First-principles data

Task: estimate the r2SCAN meta-GGA result for BaPd6In12 (R-3m).
Answer: formation energy relative to the convex hull 70 meV/atom, cohesive energy 3.40 eV/atom, D(EF) 0.41 per eV per atom, γ_band 18.4 mJ/(mol K²) and crystallographic density Dx 8.41 g/cm³

Q: What does r2SCAN meta-GGA give for NiRh4CuGa2 (P4/mmm)?
A: The formation energy relative to the convex hull is 9 meV/atom, the cohesive energy is 4.91 eV/atom, the D(EF) is 0.47 per eV per atom, the γ_band is 8.80 mJ/(mol K²) and the crystallographic density Dx is 10.73 g/cm³.

Task: estimate the r2SCAN meta-GGA result for Pd2CuZn6 (No. 191).
Answer: formation energy relative to the convex hull 94 meV/atom, cohesive energy 2.57 eV/atom, D(EF) 0.32 per eV per atom, γ_band 6.84 mJ/(mol K²) and crystallographic density Dx 9.00 g/cm³

Q: What does r2SCAN meta-GGA give for LiErGe (No. 189)?
A: The entropy of lattice vibrations at 50 K is 10.5 J/(mol K), the entropy of lattice vibrations at 100 K is 32.4 J/(mol K), the entropy of lattice vibrations at 200 K is 68.4 J/(mol K), the entropy of lattice vibrations at 298 K is 94.2 J/(mol K), the entropy of lattice vibrations at 600 K is 143.7 J/(mol K) and the entropy of lattice vibrations at 1000 K is 181.2 J/(mol K).

Task: estimate the r2SCAN meta-GGA result for AuAg (Pmmn).
Answer: lowest zone-center optical phonon frequency (negative if imaginary) 50.16 cm-1, coefficient of linear expansion at 300 K averaged over the three principal axes 18.44 ×10⁻⁶ K⁻¹, thermodynamic Grüneisen parameter γth at 300 K 2.989, isobaric heat capacity at 300 K 51.78 J/(mol K) and entropy (298.15 K) 93.14 J/(mol K)
Experiment gives Au0.5Ag0.5 (alloy, Fm-3m) a linear thermal expansion coefficient of 16.4 10⁻⁶/K (273 to 373 K, weighing in water at several temperatures).

Q: What does r2SCAN meta-GGA give for Ti2Al (No. 194)?
A: The lowest zone-center optical phonon frequency (negative if imaginary) is 131.0 cm-1, the coefficient of linear expansion at 300 K averaged over the three principal axes is 8.195 ×10⁻⁶ K⁻¹, the thermodynamic Grüneisen parameter γth at 300 K is 1.298, the isobaric heat capacity at 300 K is 69.54 J/(mol K) and the entropy (298.15 K) is 77.49 J/(mol K).

Q: What does PET-OMAD-S (machine-learned potential) give for BaCuSb (P-6m2)?
A: The entropy (298.15 K) is 133.86 J/(mol K).

Task: estimate the r2SCAN meta-GGA result for Sc(Se2O6)(SeO3) (No. 9).
Answer: formation energy relative to the convex hull 86 meV/atom, cohesive energy 4.10 eV/atom, D(EF) 0.03 per eV per atom, γ_band 0.9 mJ/(mol K²) and crystallographic density Dx 3.64 g/cm³

Q: What does r2SCAN meta-GGA give for Y2Ag2In (No. 127)?
A: The formation energy relative to the convex hull is 8 meV/atom, the cohesive energy is 3.71 eV/atom, the D(EF) is 0.78 per eV per atom, the γ_band is 9.15 mJ/(mol K²) and the crystallographic density Dx is 7.09 g/cm³.

Task: estimate the r2SCAN meta-GGA result for BaNd2CoS5 (No. 140).
Answer: entropy of lattice vibrations at 50 K 36.0 J/(mol K), entropy of lattice vibrations at 100 K 109.8 J/(mol K), entropy of lattice vibrations at 200 K 228.6 J/(mol K), entropy of lattice vibrations at 298 K 308.7 J/(mol K), entropy of lattice vibrations at 600 K 459.9 J/(mol K) and entropy of lattice vibrations at 1000 K 573.3 J/(mol K)

Task: estimate the r2SCAN meta-GGA result for hexagonal osmium monoboride (OsB).
Answer: entropy (298.15 K) 36.10 J/(mol K)

Q: What does r2SCAN meta-GGA give for YCo4Ge2 (No. 136)?
A: The formation energy relative to the convex hull is 101 meV/atom, the cohesive energy is 4.69 eV/atom, the D(EF) is 0.60 per eV per atom, the γ_band is 9.94 mJ/(mol K²) and the crystallographic density Dx is 7.88 g/cm³.

Q: What does r2SCAN meta-GGA give for Y5NiRu4 (No. 123)?
A: The formation energy relative to the convex hull is 18 meV/atom, the cohesive energy is 5.36 eV/atom, the D(EF) is 0.47 per eV per atom, the γ_band is 11.0 mJ/(mol K²) and the crystallographic density Dx is 7.75 g/cm³.

Task: estimate the PBEsol+DMFT result for the Ru2PtCuAl2 (110) surface (No. 123) (4.3 Å film).
Answer: Sommerfeld coefficient γ 19.752 mJ/(mol K²)

Task: estimate the r2SCAN meta-GGA result for ScCoAl5 (No. 123).
Answer: constant-volume heat capacity at 50 K 14.7 J/(mol K), constant-volume heat capacity at 100 K 66.5 J/(mol K), constant-volume heat capacity at 200 K 130.2 J/(mol K), constant-volume heat capacity at 298 K 151.9 J/(mol K), constant-volume heat capacity at 600 K 168.7 J/(mol K) and constant-volume heat capacity at 1000 K 172.2 J/(mol K)

Q: What does r²SCAN+rVV10, harmonic give for ordered Mg0.5Zn0.5Te (No. 31)?
A: The maximum phonon energy ħω_max (r²SCAN) is 286 cm-1, the r2SCAN vibrational entropy at 298 K is 78.8 J/(mol K), the largest imaginary phonon frequency (r2SCAN, given as negative, 0 if none) is 0 cm-1, the RMS displacement of Zn along one axis at 0 K (r2SCAN+rVV10) is 0.05105 Å, the Zn phonon band center from r2SCAN is 134 cm-1 and the ⟨F⟩_Zn (r²SCAN) is 81 N/m.

Task: estimate the PBEsol+DMFT result for the TiMnSb (001) surface (No. 129) (6.0 Å film) (remark: doubtful: the k-mesh, or the interpolation on it, may be too coarse).
Answer: Sommerfeld coefficient γ 5.292 mJ/(mol K²)

Q: What does r2SCAN meta-GGA give for a-B21Co73Mo6 (remark: a learned potential made the glass)?
A: The phonon contribution to the entropy at 300 K is 3.08 k_B per atom and the zero-point energy (ZPE) is 48.3 meV/atom.

Q: What does PBEsol+DMFT give for ZrTiSi (No. 129)?
A: The Sommerfeld coefficient γ is 7.881 mJ/(mol K²).

Task: estimate the r2SCAN meta-GGA result for D024 ZrPd3 (P63/mmc).
Answer: formation energy relative to the convex hull 0.0 meV/atom, cohesive energy 5.34 eV/atom, D(EF) 0.19 per eV per atom, γ_band 1.84 mJ/(mol K²) and crystallographic density Dx 10.65 g/cm³

Q: What does r2SCAN meta-GGA give for PdCu5Zn2 (No. 55)?
A: The formation energy relative to the convex hull is 26 meV/atom, the cohesive energy is 3.48 eV/atom, the D(EF) is 0.31 per eV per atom, the γ_band is 5.76 mJ/(mol K²) and the crystallographic density Dx is 9.32 g/cm³.

Task: estimate the r2SCAN meta-GGA result for Ti2ZnGa3 (No. 65).
Answer: formation energy relative to the convex hull 0.0 meV/atom, cohesive energy 3.69 eV/atom, D(EF) 0.42 per eV per atom, γ_band 5.94 mJ/(mol K²) and crystallographic density Dx 6.76 g/cm³

Task: estimate the r2SCAN meta-GGA result for Ca2BiPdO6 (P21/c).
Answer: formation energy relative to the convex hull 45 meV/atom, cohesive energy 4.57 eV/atom, D(EF) 0.23 per eV per atom, γ_band 5.4 mJ/(mol K²), crystallographic density Dx 6.39 g/cm³ and formation enthalpy with spin-orbit coupling -1.764 eV/atom

Task: estimate the r2SCAN meta-GGA result for Hf2CoAl8 (No. 123).
Answer: formation energy relative to the convex hull 6 meV/atom, cohesive energy 4.63 eV/atom, D(EF) 0.29 per eV per atom, γ_band 7.6 mJ/(mol K²), crystallographic density Dx 5.92 g/cm³ and formation enthalpy with spin-orbit coupling -0.432 eV/atom

Q: What does PBEsol+DMFT give for V2Se (No. 129) (on the lattice of V2Te)?
A: The Sommerfeld coefficient γ is 7.641 mJ/(mol K²).

Q: What does r²SCAN+rVV10 give for melt-quenched amorphous Y0.5Zr0.5O1.75 (remark: a learned potential made the glass)?
A: The phonon contribution to the entropy at 300 K is 2.42 k_B per atom and the zero-point energy (ZPE) is 63.6 meV/atom.

Q: What does r2SCAN meta-GGA give for Zr2Ni9In (P4/mmm)?
A: The formation energy relative to the convex hull is 42 meV/atom, the cohesive energy is 4.94 eV/atom, the D(EF) is 0.47 per eV per atom, the γ_band is 13.3 mJ/(mol K²) and the crystallographic density Dx is 8.97 g/cm³.

Q: What does r2SCAN meta-GGA give for CrFe2Ir9 (No. 123)?
A: The formation energy relative to the convex hull is 24 meV/atom, the cohesive energy is 6.55 eV/atom, the D(EF) is 0.85 per eV per atom, the γ_band is 24.1 mJ/(mol K²), the crystallographic density Dx is 19 g/cm³ and the formation enthalpy with spin-orbit coupling is -0.140 eV/atom.

Task: estimate the a learned potential, harmonic, at constant volume, without any electrons' part, on a structure that the potential relaxed and DFT didn't result for ordered Ge0.75Si0.25O2 (No. 14).
Answer: harmonic phonon heat capacity at 298 K calculated with a machine-learned potential 47.1 J/(mol K)

Task: estimate the r2SCAN meta-GGA result for Ba2YbAg5S6 (No. 12).
Answer: formation energy relative to the convex hull 0.0 meV/atom, cohesive energy 3.91 eV/atom, D(EF) 0.42 per eV per atom, γ_band 13.7 mJ/(mol K²), crystallographic density Dx 6.04 g/cm³ and formation enthalpy with spin-orbit coupling -1.183 eV/atom

Task: estimate the r2SCAN meta-GGA result for TiTa2Ge6 (No. 21).
Answer: formation energy relative to the convex hull 26 meV/atom, cohesive energy 5.15 eV/atom, D(EF) 0.22 per eV per atom, γ_band 4.77 mJ/(mol K²), crystallographic density Dx 9.81 g/cm³ and formation enthalpy with spin-orbit coupling -0.276 eV/atom

Task: estimate the r²SCAN+rVV10 result for melt-quenched amorphous Al0.51Y0.28Si0.21O1.605 (remark: a learned potential made the glass).
Answer: phonon contribution to the entropy at 300 K 1.86 k_B per atom and zero-point energy (ZPE) 86.0 meV/atom